Formula, Symmetry, Case, Functional, Remark, Result, lab value
SbTaTi, "I4/mmm, tetragonal", -, PET-OMat-S (machine-learned potential), -, enthalpy of formation -0.3 eV per atom, -
Pd2Sc3Zn7, "R-3m, rhombohedral", -, r2SCAN meta-GGA, -, bare Drude plasma energy 4.31 eV; lowest principal unscreened plasma frequency 4.23 eV; lowest volume plasmon energy Ep 12.25 eV; plasmonic quality factor −ε1/ε2 at 633 nm 0.74; total solar absorptance of an opaque surface 34 %; daylight transmission at 10 nm thickness 44 %, -
TlCu2AsS4, Ama2, -, HSE06 hybrid DFT, -, calculated Eg^dir 2.11 eV; calculated band gap with SOC 2.03 eV; density 4.91 g/cm³; energy relative to competing phases 31 meV per atom, -
FO17Pr5Se3Si2, "P-1, triclinic", "Pr vacancy (VPr), Wyckoff position 2i (0.35, 0.47, 0.26)", r2SCAN with HSE06 band edges, further charges may be stable; 4f levels left out, E(3+/1+) - E_VBM 0.22 eV; E_CBM - E(3+/1+) 5.37 eV; E(1+/1-) - E_VBM 0.94 eV; E_CBM - E(1+/1-) 4.64 eV; E(2-/3-) - E_VBM 2.23 eV; E_CBM - E(2-/3-) 3.36 eV, -
Cu4GaGe3Sr2, "P-4m2, tetragonal", -, r2SCAN meta-GGA, -, small-sphere absorption in water over the 400–700 nm range 30 μm²/μm³; small-sphere absorption in water over the 700–1350 nm range 5.1 μm²/μm³, -
FO4PbRe, "C2/m, monoclinic", -, r2SCAN+rVV10, -, F-site Vzz 5.16 ×10²¹ V/m²; asymmetry parameter η of the F EFG tensor 0.55, -
InSb2Zr6, "P-62m, hexagonal", -, r2SCAN meta-GGA, -, spectral reflectance R(λ) at 450 nm 47 %; spectral reflectance R(λ) at 550 nm 46 %; spectral reflectance R(λ) at 633 nm 59 %; spectral reflectance R(λ) at 650 nm 61 %, -
BaSb2O6 (11-20) on an AlInAs2 (001) [zincblende (100)] substrate, -, -, r2SCAN+rVV10, -, work of separation 0.771 J m-2; shortest interfacial contact distance 2.13 angstrom; interfacial dipole 0.0840 eV, -
Hg-1212 (Ba2CaCu2HgO6), -, "(1 0 3) face, top layer O, then O and Ba", r2SCAN meta-GGA, -, calculated surface electronic gap 0.00 eV, -
NpP4S12, "I4_1/a, tetragonal", -, r2SCAN meta-GGA, -, E_VBM − E_VBM(opposite spin) 0.07 eV; fully spin-polarised energy range at the bottom of the conduction band 0.97 eV, -
Nb6SbTa, "Amm2, orthorhombic", -, r2SCAN meta-GGA, -, Ta-site Vzz -13.8 ×10²¹ V/m²; asymmetry parameter η of the Ta EFG tensor 0.49; size of the Ta NMR quadrupolar coupling CQ 1058 MHz; highest zero-field quadrupole resonance frequency of the Ta nuclei 221 MHz; Sb-site Vzz -6.78 ×10²¹ V/m²; asymmetry parameter η of the Sb EFG tensor 0.27, -
BaSr2In6O12, P-6, -, r2SCAN meta-GGA, -, mn* parallel to the (001) plane 0.29 m₀; electron m* (∥ c) 0.25 m₀, -
Fm-3m CaF2(110) on Im-3m W(110), -, -, r2SCAN+rVV10, this method missed its lab check, film material's bulk static relative permittivity normal to the interface 7.05; surface-normal component of the film material's bulk electronic dielectric tensor 2.20, -
CrS6Ta3, "P6_322, hexagonal", -, r2SCAN meta-GGA, -, electronic density of states N(EF) with SO coupling 0.18 per eV per atom; cohesive energy with SOC 5.62 eV per atom, -
Br6K4Mn, "R-3c, rhombohedral", -, r2SCAN+U+rVV10, -, total magnetic moment per atom 0.0 Bohr magnetons per atom, -
Co3Si5Y2(1 1 0) surface, "Ibam, orthorhombic", "top layer Y, then 2 Si", r2SCAN meta-GGA, -, workfunction 3.5 eV, -
diamond cubic Sn, -, "(001) biaxial strain, ε∥ = +4.5%, ε⊥ = 0", HSE06 hybrid DFT, doubtful, calculated minimum vertical band gap 0.328 eV, unstrained Sn (Fd-3m): band gap = 0 eV (at an unstated temperature)
AlLaPdZn2, "Imm2, orthorhombic", -, r2SCAN meta-GGA, "metallic, and in good metals electrons carry most of the heat", B/G 4.32; speed of sound (longitudinal) 4.05 km s⁻¹; transverse sound velocity 1.70 km s⁻¹; mean acoustic wave velocity 1.93 km s⁻¹; TD 212 K; glass limit of κ_lat 0.57 W/(m K), -
NiNp2O9Rb3, "P-3m1, trigonal", -, r2SCAN+U, -, enthalpy of formation -2.5 eV per atom, -
Cd (10-11) on a CdO (100) substrate, -, -, r2SCAN+rVV10, this method failed a lab check: work of separation, work of separation 1.14 J m-2, -
Ga2LaNi3, "P6/mmm, hexagonal", -, r2SCAN meta-GGA, -, bulk modulus 125 GPa, -
AuBaSnZn2, "I4mm, tetragonal", -, SG4, -, average volume per atom 23 Å³/atom, -
BaSnO3 (100) with a RbCaF3 (100) overlayer, -, -, r2SCAN+rVV10 with HSE06 band edges, -, valence band offset of RbCaF3 with respect to BaSnO3 -2.39 eV; conduction band offset of RbCaF3 with respect to BaSnO3 3.74 eV, -
C22H30CdCl2N10O6S2, "P-1, triclinic", -, r2SCAN+rVV10, -, me* at 5° from [101] 3.1 m₀; me* at 6° from [10−1] 12 m₀; electron effective mass m* parallel to the reciprocal axis b* 46 m₀, -
Ag2AlGaO4, "P-6m2, hexagonal", -, PET-OMAD-S+D3(BJ) (machine-learned potential), -, average volume per atom 11 Å³/atom, -
Mg2PbS3(11-20) surface, "P-3m1, trigonal", d_slab = 5.7 Å, r2SCAN meta-GGA, -, conduction band minimum below the vacuum level 4.1 eV, -
Rb3Ca2PaSe6, C2/m, -, r2SCAN+rVV10 shifted to the HSE06 gap, -, long-wavelength refractive index 2.16; electronic part of the relative permittivity (εel) 4.68; optical constant n at 589 nm 2.29; optical birefringence (λ → ∞) 0.065; optical anisotropy Δn (589 nm) 0.091; reciprocal dispersive power 11, -
BiO6Ru2, "P-31m, trigonal", -, r2SCAN meta-GGA, -, molecular-field ordering temperature 335 K; magnon band width 165 meV; maximum magnon velocity 15 km s⁻¹, -
Ti2VAl3, Cmmm, -, r2SCAN meta-GGA, -, enthalpy of formation -0.4 eV per atom, -
Al5W, "P6_322, hexagonal", -, HSE06 hybrid DFT, doubtful: it includes the strain energy of another functional's geometry, enthalpy of formation -0.2 eV per atom, -
4H SiC (11-20) on a ZnGeN2 (010) substrate, -, -, r2SCAN+rVV10, -, work of separation 4.41 J m-2; shortest interfacial contact distance 1.73 angstrom; interfacial dipole 0.511 eV, -
a-Si0.59Al0.29Y0.12OxNy (N/(N+O) = 0.2), -, -, r2SCAN meta-GGA, a learned potential made the glass, formation energy per atom -2.654 eV per atom, -